DFT results

r²SCAN gives palladium difluoride (PdF2) (Pa-3, no. 205) a bulk modulus of 117 GPa.

SevenNet-l3i5 (machine-learned potential) gives Ba3Hf3Sb5P (Cm) a bulk modulus of 47 GPa.

r2SCAN+U predicts that knebelite (MnFeSiO4) has a bulk modulus of 136 GPa.

r²SCAN predicts that Sc2InN (Cmcm, no. 63) has a bulk modulus of 107 GPa.

r²SCAN predicts that ZnInCrSe4 (Imma, no. 74) has a bulk modulus of 70 GPa.

r²SCAN gives Zr2O2Te (P-3m1) a bulk modulus of 137 GPa.

r²SCAN gives ordered FeGa0.25Al0.75 (Pmmm, no. 47) a bulk modulus of 141 GPa.

GGA-PBEsol predicts that LiTi2Ir3 (P4/mmm, no. 123) has a bulk modulus of 210 GPa.

r²SCAN predicts that yttrium tetraboride (YB4) (P4/mbm, no. 127) has a bulk modulus of 184 GPa. Experiment gives it a bulk modulus of 185 GPa (powder, high-pressure X-ray diffraction).

r²SCAN gives TaW2Si4N9 (P3m1, no. 156) a bulk modulus of 123 GPa.

PET-OMat-S (machine-learned potential) gives In3GaAsSb3 (R3m, no. 160) a bulk modulus of 39 GPa.

r2SCAN+rVV10 gives ordered SrSe0.2S0.8 (C2/m, no. 12) a bulk modulus of 53 GPa.

GGA-PBEsol gives CaFI (P4/nmm) a bulk modulus of 19 GPa.

r²SCAN gives MgIr8 (I4/mmm, no. 139) a bulk modulus of 307 GPa.

GGA-PBEsol predicts that Mn3Ru2CoAs3 (Amm2, no. 38) has a bulk modulus of 184 GPa.